Calculated properties

K2NaLiSSe [Pmm2, orthorhombic] (biaxial ε_∥ = +1%, (100) plane) was studied in PBEsol, where its calculated minimum vertical band gap equals 2.453 eV.

Within HSE12s, Cu2TiTe3 [P2_1/m, monoclinic] (cell parameters taken from Cu2ZrTe3) is found to have a calculated minimum vertical band gap of 0.797 eV.

Within HISS, the (010) surface of YSbS3 [P21/m] (8.1 Å film) is found to have a calculated minimum vertical band gap of 2.710 eV.

Within HSE06, Ca2SSe [R-3m] (+1.5% biaxial strain in the (0001) plane) is found to have a calculated minimum vertical band gap of 4.089 eV.

chalcopyrite CuInTe2 (-3% [100] uniaxial strain) was studied in r²SCAN+SOC, where its calculated minimum vertical band gap equals 0.212 eV. Experimentally, unstrained CuInTe2 (I-42d) has a band gap of 0.95 eV.

CdGa4P4Se [R3m, rhombohedral] (-1% [0001] uniaxial strain) was studied in optB88-vdW, where its calculated minimum vertical band gap equals 1.140 eV.

RbNaNb2O6 [Pm, monoclinic] was studied in TPSSh (remark: doubtful: the cell's symmetry or starting geometry may have kept it from a lower structure), where its calculated minimum vertical band gap equals 3.012 eV.

InAl2AsSb2 [Cm] was studied in LAK, where its calculated minimum vertical band gap equals 1.212 eV.

Sc6WO12 [R-3] (+1.8% shear strain between [1-100] and [0001]) was studied in HSE06, where its calculated minimum vertical band gap equals 4.918 eV, its strain energy equals 1.175 meV per atom and its stress in shear equals 1.855 GPa.

Within LDA, half-Heusler ZrRuTe is found to have a calculated minimum vertical band gap of 1.202 eV.

BaCaZr2O6 [Amm2] was studied in HSE06@PBE, where its calculated minimum vertical band gap equals 5.647 eV.

LiAg2PSe4 [I-4, tetragonal] (cell parameters taken from LiAg2SbSe4) was studied in HSE06, where its calculated minimum vertical band gap equals 2.044 eV.